| Crystal | Space group | Method | Normalized volume derivative of the magnetic moment, (V/M)(dM/dV) | Bulk modulus under hydrostatic loading [GPa] | lab value |
|---|---|---|---|---|---|
| AgBa<sub>6</sub>N | No. 148 | DFT (r2SCAN) | -0.29 | 14.1 | - |
| Sc3Ag2 | I4/mmm | DFT (r2SCAN) | -0.45 | 77.7 | - |
| CrSi<sub>2</sub>Zr<sub>2</sub> | No. 12 | DFT (r2SCAN) | 1.42 | 138 | - |
| CrRh<sub>6</sub>V | No. 187 | DFT (r2SCAN) | 1.88 | 256 | - |
| Hf<sub>3</sub>Zn<sub>8</sub>Zr | No. 156 | DFT (r2SCAN) | 0.34 | 120 | - |
| FePd<sub>3</sub> | No. 139 | DFT (r2SCAN) | 0.11 | 185 | FePd3 (atomically ordered cubic (Cu3Au type), Pm-3m): bulk modulus 188 GPa (single crystal, high-pressure single-crystal neutron diffraction) |
| CuGdIn | No. 189 | DFT (r2SCAN) | 0.03 | 80.0 | - |
| B<sub>2</sub>MnW | No. 38 | DFT (r2SCAN) | 1.51 | 275 | - |